Calculated properties

According to r2SCAN, PtPdCo2 (P4/mmm, no. 123) has a volume of 13.3 Å³/atom.

According to r2SCAN with HSE06 band edges, a N self-interstitial in Ca3BN3 (P4/mmm, no. 123) has a unpaired electrons (charge 0) of 1, a unpaired electrons (charge -1) of 0.00, a unpaired electrons (charge -2) of 1 and a unpaired electrons (charge -3) of 0.00.

At the r2SCAN-L level, Zn5Sc (F-43m, no. 216) shows a volume of 15.9 Å³/atom.

According to r2SCAN, a dilute Al solute in C11b CuZr2 (remark: it replaces Cu) has a heat of solution at saturation of 0.60 eV and a change of volume of 5.9 Å³ per solute atom.

At the PET-OMat-S (machine-learned potential) level, Ni2BC (P-1) shows an energy relative to the Amm2 order of -24.23 meV/atom.

According to HSE06, WTl2CsCl8 (P2/m, no. 10) has a calculated band gap of 1.26 eV.

According to r2SCAN, Pd8Sb2S (C2/m, no. 12) has an interband ε2 (0.5 eV) of 67, an interband ε2 (0.75 eV) of 39, an interband ε2 (1 eV) of 34, an interband ε2 (1.25 eV) of 26, an interband ε2 (1.5 eV) of 23 and an interband ε2 (2 eV) of 15.

At the r2SCAN+U level, Cr2MnSbO8 (Cmmm, no. 65) shows a mean Bader charge (Mn) of 2.05 e, a mean Bader charge (Cr) of 2.02 e, a mean Bader charge (Sb) of 3.11 e and a mean Bader charge (O) of -1.15 e.

According to r2SCAN, TaLuN2 (P6_3/mmc, no. 194) has a lowest optical phonon at the zone centre (negative if imaginary) of 86.75 cm⁻¹.

At the vdW-DF-cx level, InPt5 (P-62m, no. 189) ((0001) biaxial strain, ε = +0.8%) shows a density of states within about 0.2 eV of the Fermi level of 1.087 states/eV per atom, an energy relative to the unstrained cell of 1.679 meV/atom and a mean in-plane stress, positive in tension of 2.151 GPa.

According to r2SCAN+rVV10, face-centered cubic platinum(111) deposited on rhombohedral ZnPdF6(01-12) has a shortest distance across of 2.12 Å and an interface dipole of -2.06 eV.

At the LDA level, AgNCO (Cmcm, no. 63) (remark: doubtful: it relaxed to a cell whose proportions differ from the given one's by over 8%) shows a calculated band gap of 1.47 eV. In the lab, it shows an optical gap of 4.0 eV (optical).

According to r2SCAN+rVV10, Sn2CaCs2S4 (C2/m, no. 12) has an energy above hull of 26 meV/atom, a cohesive energy of 3.86 eV/atom, a density of 4.05 g/cm³ and a formation energy with spin-orbit coupling of -1.302 eV/atom.

At the r2SCAN level, Rh2MgP (Pnma, no. 62) shows a plasma frequency of 3.65 eV, a rms Fermi velocity of 4.54 ×10⁵ m/s, a resistivity times mean free path of 17.5 ×10⁻¹⁶ Ω m², a lowest plasma frequency of 2.58 eV, a highest plasma frequency of 4.24 eV and a resistivity times mean free path along best axis of 12.8 ×10⁻¹⁶ Ω m².

At the r2SCAN level, Ga4GeSb2Te (I-4, no. 82) shows a shear modulus of 34 GPa and a Young's modulus of 84 GPa.

According to r2SCAN+rVV10 with HSE06 band edges, an Al vacancy in AlCdSbTe (R3m, no. 160) (remark: further charges may be stable) has a zero phonon line (hole capture at charge -3) of 1.16 eV, a relaxation energy (hole capture at charge -3) of 0.16 eV, a mean phonon energy (hole capture at charge -3) of 21 meV, a lower bound on the Huang Rhys factor (hole capture at charge -3) of 7.7, a classical barrier to nonradiative capture (hole capture at charge -3) of 1.57 eV and an emission peak if radiative (hole capture at charge -3) of 1.00 eV.

At the r2SCAN+rVV10 shifted to the HSE06 gap level, C16H14FeN6S4 (P-1, no. 2) shows a refractive index at 589 nm (at 40° from b) of 1.78, a refractive index at 589 nm (at 22° from c) of 1.80 and a refractive index at 589 nm (at 25° from a) of 2.06.

According to r2SCAN+U, MnLi2Ge3O8 (R-3m, no. 166) has a net magnetic moment of 0.00 μB/atom.

At the r2SCAN with HSE06 band edges level, a Cl-for-O substitution in PdCa2O4 (Pbam, no. 55) (on the 4g position, fractional coordinates 0.21, 0.05, 0) shows a transition level above valence band (+1/0) of 1.48 eV, a transition level below conduction band (+1/0) of 0.96 eV, a transition level above valence band (0/-1) of 2.41 eV and a transition level below conduction band (0/-1) of 0.03 eV.

At the HSE06 level, Mn2Zr2CSn2 (I4/mmm, no. 139) shows a net magnetic moment of 1.08 μB/atom.

According to r2SCAN, Tl2H2F5 (P-1, no. 2) has an electrons per atom (filled shells, Tl 6s) of 1.4, a band centre from the valence band top (filled shells, Tl 6s) of -2.33 eV, an electrons per atom (filled shells, Tl 6p) of 0.6, a band centre from the valence band top (filled shells, Tl 6p) of -2.90 eV, an electrons per atom (filled shells, H 1s) of 0.3 and a band centre from the valence band top (filled shells, H 1s) of -6.59 eV.

At the r2SCAN level, ilmenite-type CuVO3 (R-3) shows a strongest infrared line of 581 cm-1, a strongest infrared line's intensity of 2687 km/mol, a total infrared intensity of 6254 km/mol and a highest polar longitudinal frequency of 711 cm-1.

According to r2SCAN, double perovskite BiNdSr2O6 has an electron mass (at 11° from the normal to the ab plane) of 0.51 m_e, an electron mass (along b) of 0.54 m_e and an electron mass (at 11° from a) of 0.67 m_e.

At the PET-MAD-S 1.6+D3(BJ) (machine-learned potential) level, HfSn2S4Se2 (C2/m) shows a shear modulus (Hill average) of 18.08 GPa, a Young's modulus (Hill average) of 45.69 GPa and a Poisson's ratio (Hill average) of 0.263.